{"compound": "Sr₂NiIrO₆", "space_group": "Fm3̄m, No. 225", "method": "r2SCAN+U", "mean spins with what they induce (Ni) [μB]": 2, "mean spins with what they induce (Ir) [μB]": 3}
{"compound": "zinc-blende GaSb", "space_group": "F-43m", "system": "Be on Ga's site next to Te on Sb's site", "method": "r²SCAN", "binding energy (positive if they attract) (Be_Ga(-1) + Te_Sb(+1) → Be_Ga–Te_Sb(0)) [eV]": 0.34}
{"compound": "Na2Mn(SO4)2·4H2O", "space_group": "P21/c", "method": "r2SCAN+U", "mean electron effective mass [m_e]": 0.52}
{"compound": "CsHoCdTe₃", "space_group": "Cmcm, No. 63", "system": "Ho-site Mg (MgHo)", "method": "r2SCAN+rVV10 with HSE06 band edges", "remark": "further charges may be stable", "emission width at 300 K (electron capture at charge 0) [eV]": 0.48}
{"compound": "Ba₂GeO₄ (barium orthogermanate)", "space_group": "P2₁/c, No. 14", "system": "O self-interstitial (Oᵢ)", "method": "r2SCAN with HSE06 band edges", "zero phonon line (electron capture at charge -1) [eV]": 3.14, "relaxation energy (electron capture at charge -1) [eV]": 1.83, "mean phonon energy (electron capture at charge -1) [meV]": 60, "lower bound on the Huang Rhys factor (electron capture at charge -1)": 30.7, "classical barrier to nonradiative capture (electron capture at charge -1) [eV]": 0.23, "emission peak if radiative (electron capture at charge -1) [eV]": 1.31}
{"compound": "Sr₃AlAs₃", "space_group": "Cmce, No. 64", "method": "MPB, on r2SCAN with the gap of HSE06", "least pitch of two waveguides at 1310 nm [nm]": 1114}
{"compound": "C₁₁H₁₄ClN₃O₂S", "space_group": "P1̄, No. 2", "method": "r2SCAN+rVV10", "nearest neighbours (H–O) [Å]": 0.97, "nearest neighbours (H–N) [Å]": 1.02, "nearest neighbours (C–H) [Å]": 1.08, "nearest neighbours (C–O) [Å]": 1.24, "nearest neighbours (C–N) [Å]": 1.31, "nearest neighbours (C–C) [Å]": 1.39}
{"compound": "La₅AuGa₄Al₁₅", "space_group": "I4mm, No. 107", "method": "r²SCAN", "interband ε2 (3 eV)": 21, "interband ε2 (5 eV)": 7.4}
{"compound": "RbHfAsS", "space_group": "P2₁/m, No. 11", "method": "r²SCAN", "bulk modulus [GPa]": 51}
{"compound": "Al(110)/GdScO₃(001) interface", "method": "r2SCAN+rVV10 with HSE06 band edges", "remark": "this method failed a lab check: a barrier's change between two metals on one substrate; 4f levels left out", "electron barrier [eV]": 3.08, "hole barrier [eV]": 3.20}
{"compound": "Sr2SnBiN", "space_group": "P4/mmm", "method": "r2SCAN+rVV10", "absorption of a small sphere in water (400 to 700 nm) [μm²/μm³]": 27, "absorption of a small sphere in water (700 to 1350 nm) [μm²/μm³]": 6.8}
{"compound": "MgZr₂N", "space_group": "R3m, No. 160", "method": "rSCAN", "density of states within about 0.2 eV of the Fermi level [states/eV per atom]": 0.583, "mean Fermi velocity [10⁵ m/s]": 3.585}
{"compound": "tetragonal spinel cadmium manganite", "method": "r2SCAN+U and HSE06", "strongest infrared line [cm-1]": 476, "strongest infrared line's intensity [km/mol]": 2730, "total infrared intensity [km/mol]": 4756, "highest polar longitudinal frequency [cm-1]": 702}
{"compound": "K₄BiIn₃O₈", "space_group": "R3̄m, No. 166", "method": "r²SCAN", "formation energy [eV/atom]": -1.69}
{"compound": "NaBNH₅ (sodium amidoborane)", "space_group": "Pbca, No. 61", "method": "r2SCAN+rVV10", "quadrupole coupling size (B) [MHz]": 0.171, "highest NQR line (B) [MHz]": 0.097, "field gradient Vzz (N) [×10²¹ V/m²]": -7.78, "field gradient's asymmetry (N)": 0.36, "quadrupole coupling size (N) [MHz]": 3.85, "highest NQR line (N) [MHz]": 3.23}
{"compound": "wurtzite indium nitride", "space_group": "P6₃mc, No. 186", "measured": "InN (F-43m): highest zone-centre phonon = 457 cm⁻¹ (film, Raman scattering)", "method": "r2SCAN0", "remark": "without LO-TO splitting", "highest zone-center phonon frequency [cm-1]": 609}
{"compound": "SrMnSi", "space_group": "P4/nmm, No. 129", "method": "r²SCAN", "bulk over shear modulus": 1.29, "longitudinal sound speed [km/s]": 4.87, "transverse sound speed [km/s]": 3.00, "mean sound speed [km/s]": 3.31, "Debye temperature [K]": 345, "minimum lattice thermal conductivity [W/(m K)]": 0.74}
{"compound": "Rb₂Ag₂MgBr₆", "space_group": "C2/m, No. 12", "method": "r2SCAN+rVV10 shifted to the HSE06 gap", "refractive index at 589 nm (at 21° from c)": 1.84, "refractive index at 589 nm (along b)": 1.89, "refractive index at 589 nm (at 10° from a)": 1.94}
{"compound": "Co₄PdSe₈", "space_group": "F4̄3m, No. 216", "method": "r²SCAN", "permittivity at 633 nm (ε1)": 6.6, "permittivity at 633 nm (ε2)": 14}
{"compound": "Ba₂Sr₂Zn", "space_group": "I4/mmm, No. 139", "method": "r²SCAN", "volume [Å³/atom]": 48.9}
{"compound": "KZn2Bi2", "space_group": "I4/mmm", "method": "r2SCAN+rVV10, from the Fermi surface", "mean plasma frequency [eV]": 4.44}
{"compound": "ErV₆Sn₆", "space_group": "P6/mmm, No. 191", "method": "r²SCAN", "mean interband ε2 from 800 to 2500 nm": 38}
{"compound": "RbYZnBr₆", "space_group": "P312, No. 149", "method": "r2SCAN+rVV10", "mean Bader charge (Rb) [e]": 0.87, "mean Bader charge (Y) [e]": 2.10, "mean Bader charge (Zn) [e]": 1.11, "mean Bader charge (Br) [e]": -0.68}
{"compound": "LaVSi", "space_group": "P4/nmm, No. 129", "method": "r²SCAN", "unscreened plasma energy of free electrons [eV]": 2.41, "lowest plasmon [eV]": 14.57, "sunlight absorbed by an opaque piece [%]": 49, "daylight through a 10 nm film [%]": 29, "mean interband ε2 from 800 to 2500 nm": 28}